Ni3TaTi (C2/m); r²SCAN; nearest-neighbour Ti–Ni distance: 2.49 angstrom; nearest-neighbour Ta–Ni distance: 2.52 angstrom
Tl9CmTe6 (I4/m); r²SCAN+rVV10; average volume per atom: 32.6 Å^3/atom
AuNb2Sn (P4/mmm); r²SCAN; K_0: 170 GPa
Cl3H6N2Sc (P-1); r²SCAN+rVV10; mean Sc Bader volume: 9.4 Å^3; mean N Bader volume: 16.1 Å^3; mean H Bader volume: 3.7 Å^3; mean Cl Bader volume: 31.5 Å^3
KAgCO3 (Ibca); r²SCAN; root-mean-square displacement of K along one axis at 0 K: 0.059 angstrom; root-mean-square displacement of Ag along one axis at 0 K: 0.046 angstrom; root-mean-square displacement of C along one axis at 0 K: 0.056 angstrom; root-mean-square displacement of O along one axis at 0 K: 0.067 angstrom
tin(II) telluride (SnTe) (Pnma); HSE06; calculated minimum direct band gap: 0.93 eV [observed: SnTe (rock salt, Fm-3m): band gap 0.18 eV]
AgAu2La4Zn5 (Fmm2); HSE06; formation energy: -0.52 eV per atom
silicon (Si) (Ia-3); GGA-PBEsol; calculated density: 2.583 g cm⁻³; avg. NN distance r_NN: 2.343 angstrom; lattice parameter along the a axis: 6.611 angstrom; average Si-site bond length (4 nearest neighbors): 2.367 angstrom [observed: density 2.559 g/cm³ (Si-III (gamma), cubic, metastable, after pressure release), a = 6.62 Å (Si (III), bcc, metastable at atmospheric pressure, recovered after decompression)]
InLa2Zn2 (P4/mbm); GGA-PBEsol; K_0: 57 GPa
Ag2IrZn5 (C2/m), Pt dopant on an Ir site (Pt(Ir)), site fraction 1/4; N12; D(E) averaged from about 0.4 eV below to about 0.4 eV above E_F: 0.293 states/eV per atom
In2Se5Sn2 (C2/m); r²SCAN+rVV10; elastic stiffness constant C44: 17.3 GPa; elastic stiffness constant C55: 14.6 GPa; elastic stiffness constant C66: 11.0 GPa; elastic stiffness constant C15: -3.6 GPa; elastic stiffness constant C25: -1.3 GPa; elastic stiffness constant C35: -4.5 GPa
Pt2YZr (P2_1/m); r²SCAN; abs. cross section per particle volume (small sphere in water, 400–700 nm): 15 μm²/μm³; abs. cross section per particle volume (small sphere in water, 700–1350 nm): 7.2 μm²/μm³
CaAg2F8 (I422); HSE06; calculated minimum direct band gap: 3.53 eV; calculated E_g (with SOC): 3.40 eV
PdAuIn2 (P-3m1); TM; formation energy: -0.29 eV per atom
Cd3MgTe4 (I-42m), Ga dopant on a Cd site (Ga(Cd)) (site 1 of 2), site fraction 1/12; GGA-PBEsol (remark: doubtful); total spin moment per cell: 0.500 Bohr magnetons; maximum site-projected spin moment: 0.114 Bohr magnetons
MoSi2(001) [I4/mmm]/CuNbO3(110) [C2/m]; r²SCAN+rVV10; shortest interatomic distance across the interface: 1.67 angstrom; interface dipole: -0.47 eV
KCeAuSe3 (Cmcm); r²SCAN+rVV10 shifted to the HSE06 gap; a-axis refractive index at 589 nm: 3.47; n (E ∥ b, λ = 589 nm): 2.95; n_c(589 nm): 4.36
BaNd2O5Zn (I4/mcm); r²SCAN; static dielectric constant κ: 24.3 [observed: static permittivity 22.6 (ceramic, microwave frequency)]
InPt4Sr2Zn3 (P-4m2); r²SCAN; ε_2 at 3 eV excluding the intraband (Drude) term: 8.4; ε_2 at 5 eV excluding the intraband (Drude) term: 5.1
AlIrO6Ru (P-31c); r²SCAN; Pugh's ratio B/G: 1.88; longitudinal speed of sound: 7.40 km s⁻¹; shear-wave speed c_s: 4.12 km s⁻¹; Debye-averaged speed of sound: 4.59 km s⁻¹; Debye temperature: 640 K; minimum lattice contribution to the thermal conductivity: 1.9 W/(m K)
Pd6Sb2Sn (P-62m); r²SCAN; formation energy: -0.46 eV per atom
CaFO (C2/m); SevenNet-0 (machine-learned potential) (remark: without LO-TO splitting); maximum zone-center phonon frequency (no LO-TO splitting): 751 cm-1
F2Mn2OSr2Te2 (I4/mmm), uniaxially strained by -1.5% along [110], zero transverse strain; GGA-PBEsol; magnetization M: 0.00 μ_B/atom
GaRhRuZr (F-43m); r²SCAN; L*: 75; color coordinate a*: 4; yellowness (b*): 6; CIELAB chroma C*: 7